Calculated properties

DFT-LDA gives AlSi4C4N (P3m1) (compare: mixture) a volume V calculated within the local density approximation (LDA) of 10.17 Å3/atom and a LDA-calculated formation enthalpy ΔH_f at 0 K of -0.545 eV per atom. DFT-LDA gives RhTiAs (Pnma) (compare: structure) a volume V calculated within the local density approximation (LDA) of 14.33 Å3/atom and a LDA-calculated formation enthalpy ΔH_f at 0 K of -0.953 eV per atom. In experiments on it, the volume is 14.88 Å³/atom (diffraction).